{"compound": "TaNbW2", "space_group": "Fm-3m", "method": "DFT (r2SCAN)", "density of electronic states g(E) within roughly 0.2 eV on either side of the Fermi level [states/eV per atom]": 0.704, "mean Fermi velocity ⟨vF⟩ [10⁵ m/s]": 6.953}
{"compound": "As1 K1 Sr1", "space_group": "#62", "method": "r²SCAN+rVV10", "rigidity modulus [GPa]": 13.4, "E-modulus [GPa]": 34.4, "Poisson coefficient": 0.28, "ρ [g/cm3]": 3.35, "hydrostatic bulk modulus [GPa]": 24.9, "elastic anisotropy (universal index)": 0.45}
{"compound": "glassy In₀.₆₁Sn₀.₃₄Si₀.₀₅O₁.₆₉₅", "method": "r²SCAN+rVV10", "remark": "a learned potential made the glass", "mass density [g/cm3]": 6.579, "E-modulus [GPa]": 109.104, "⟨CN_cation⟩": 5.641, "average distance between bonded atoms [angstrom]": 2.109, "energy of formation ΔEf [eV per atom]": -1.840}
{"compound": "Cu1 La1 Y1", "space_group": "#107", "method": "DFT (r2SCAN)", "principal EFG component Vzz at the La site [×10²¹ V/m²]": -10.3, "asymmetry parameter η of the La EFG tensor": 0.00, "modulus of the lanthanum nuclear quadrupole coupling e²Qq/h [MHz]": 51.1, "max. NQR freq. (La) [MHz]": 10.9, "principal EFG component Vzz at the Y site [×10²¹ V/m²]": 2.51, "asymmetry parameter η of the Y EFG tensor": 0.00}
{"compound": "ZnTe₀.₀₆₂₅S₀.₉₃₇₅/Ge on a (110) AlAs₀.₂₅P₀.₇₅ substrate", "method": "HSE06 + SOC", "valence band offset Ev(ZnS₀.₉₃₇₅Te₀.₀₆₂₅) − Ev(Ge) [eV]": -1.918, "theoretical band gap Eg of ZnTe0.0625S0.9375 [eV]": 2.658, "theoretical band gap Eg of Ge [eV]": 0.493}
{"compound": "Cu2 K2 S4 Th1", "space_group": "#12", "system": "at 1.5 GPa", "method": "DFT (PBEsol)", "lowest zone-center optical phonon frequency (negative if imaginary) [1/cm]": 76.79}
{"compound": "hcp Li", "space_group": "#194", "method": "DFT (r2SCAN)", "mean atomic volume [Å³/atom]": 21, "observed": "volume 21.34 Å³/atom (78 K, diffraction)"}
{"compound": "Al2 Ca1 Zn2", "space_group": "#139", "method": "DFT (r2SCAN)", "highest phonon energy ħω_max [meV]": 37}
{"compound": "C₃H₃KN₁₀O₂", "space_group": "#2", "method": "r²SCAN+rVV10 shifted to the HSE06 gap", "n∞": 1.79, "high-frequency dielectric constant": 3.22, "refractive index at 589 nm": 1.84, "optical birefringence (λ → ∞)": 0.615, "Δn at 589 nm": 0.683, "Abbe number": 22}
{"compound": "B1 Ba1 O4 Sb1", "space_group": "#62", "method": "DFT (r2SCAN)", "occupation n_5p per Ba atom": 5.9, "band center ε_5p − E_VBM of occupied Ba states [eV]": -10.62, "occupation n_5s per Sb atom": 1.5, "band center ε_5s − E_VBM of occupied Sb states [eV]": -5.92, "occupation n_5p per Sb atom": 1.6, "band center ε_5p − E_VBM of occupied Sb states [eV]": -2.87}
{"compound": "Ca2 Cu9 Sr1", "space_group": "#166", "method": "DFT (r2SCAN)", "average net Bader charge per Sr atom [e]": 1.32, "average net Bader charge per Ca atom [e]": 1.30, "average net Bader charge per Cu atom [e]": -0.44}
{"compound": "Ag1 N2 Pd1", "space_group": "#166", "method": "DFT (PBEsol)", "c13 [GPa]": 138.9, "c33 [GPa]": 411.0, "c44 [GPa]": 28.18, "Drude ħω_p (rms average over x, y and z) [eV]": 3.894, "ab-plane unscreened plasma frequency [eV]": 3.961, "c-axis unscreened plasma energy [eV]": 3.756}
{"compound": "Co3Pt5", "space_group": "P4/mmm", "method": "DFT (PBEsol)", "remark": "doubtful", "magnetocrystalline anisotropy energy (positive for an easy axis) [meV atom⁻¹]": -0.109, "volumetric magnetocrystalline anisotropy Kmc (positive for easy axis, negative for easy plane) [MJ/m³]": -1.300}
{"compound": "C1 V2", "space_group": "#164", "system": "at 300 K", "method": "DFT (r2SCAN)", "median heat-carrier speed in the least thermally conductive direction [km s⁻¹]": 3.3, "median lifetime of phonons carrying heat along the worst-conducting direction [ps]": 31}
{"compound": "Fe3 Mn1 O5", "space_group": "#63", "method": "r²SCAN+U and HSE06", "static dielectric constant": 24}
{"compound": "Co2 O8 P2 Sr1", "space_group": "#2", "method": "r²SCAN+U and HSE06", "static dielectric constant": 7}
{"compound": "Ca1 Ni4 Sb2 (100)", "space_group": "#136", "system": "3.8 Å film", "method": "DFT (PBEsol)", "density of electronic states g(E) within roughly 0.2 eV on either side of the Fermi level [states/eV per atom]": 1.374}
{"compound": "Cl6 Na1 Sc1 Zn1", "space_group": "#163", "method": "r²SCAN+rVV10 shifted to the HSE06 gap", "n∞": 1.79, "high-frequency dielectric constant": 3.21, "refractive index at 589 nm": 1.82, "optical birefringence (λ → ∞)": 0.029, "Δn at 589 nm": 0.033, "Abbe number": 34}
{"compound": "Al1 Fe5 Hf4", "space_group": "#123", "method": "DFT (r2SCAN)", "Re εr at 633 nm wavelength": 4.9, "ε2 at 633 nm": 20}
{"compound": "Br3 Cl1 Mn1 Tl2", "space_group": "#71", "method": "r²SCAN+U+rVV10", "formation energy relative to the convex hull [meV atom⁻¹]": 30, "ρ [g/cm3]": 5.75, "formation energy with SOC [eV per atom]": -1.093}
{"compound": "Nb1 S7 Te1 W3", "space_group": "#156", "system": "N_{S} defect (site 4 of 7), 1 in 21", "method": "HSE06+D3(BJ)", "density of electronic states g(E) within roughly 0.4 eV on either side of the Fermi level [states/eV per atom]": 0.261}
{"compound": "amorphous Hf74Sc26 oxide", "method": "r²SCAN+rVV10", "remark": "a learned potential made the glass", "Cahill-Pohl lower limit to the thermal conductivity at 300 K [W/(m·K)]": 0.94, "high-temperature k_min from the Cahill model [W/(m·K)]": 1.1, "P-wave velocity VP [km s⁻¹]": 4.92, "transverse sound velocity vt [km s⁻¹]": 2.58}
{"compound": "Ba1 S14 Sc12", "space_group": "#123", "method": "DFT (r2SCAN)", "ρ [g/cm3]": 3.55, "energy relative to the most stable decomposition products [meV atom⁻¹]": 36, "cohesive energy Ec [eV per atom]": 5.54, "DOS at the Fermi level [per eV per atom]": 0.31}
{"compound": "In2MoSbO8", "space_group": "Cmmm", "method": "hybrid DFT (HSE06)", "maximum magnitude of the atomic-sphere moment μ(Mo) [μ_B]": 0.52}